With GGA-PBE, we obtain for MgZr [P-6m2] a computed energy band gap of 0.00 eV.

With r²SCAN, we obtain for NaScTe2 [P-3m1] a computed energy band gap of 0.87 eV. Measurements on NaScTe2 (R-3m) find a band gap of 1.2 eV (powder, optical absorption).

With r2SCAN+rVV10, we obtain for MgO6Si2Zn orthopyroxene a computed energy band gap of 4.63 eV.

Calculations on PNH5Cl [Pmn21] with r2SCAN+D4 yield a computed energy band gap of 4.66 eV.

Calculations on CoNiSi2W2 [Cmcm] (without spin polarization) with r²SCAN yield a computed energy band gap of 0.00 eV.

With HSE, we obtain for SnZrSe4 [I-4] (on the lattice of SnGeSe4) a computed energy band gap of 1.60 eV.

With HSE, we obtain for BiO4Ta [P21] a computed energy band gap of 3.67 eV. When BiO4Ta (P-1) is measured, the band gap is 2.77 eV (powder, UV-visible diffuse reflectance).

Calculations on Al3AsP2 [P3m1] with r²SCAN yield a computed energy band gap of 1.71 eV.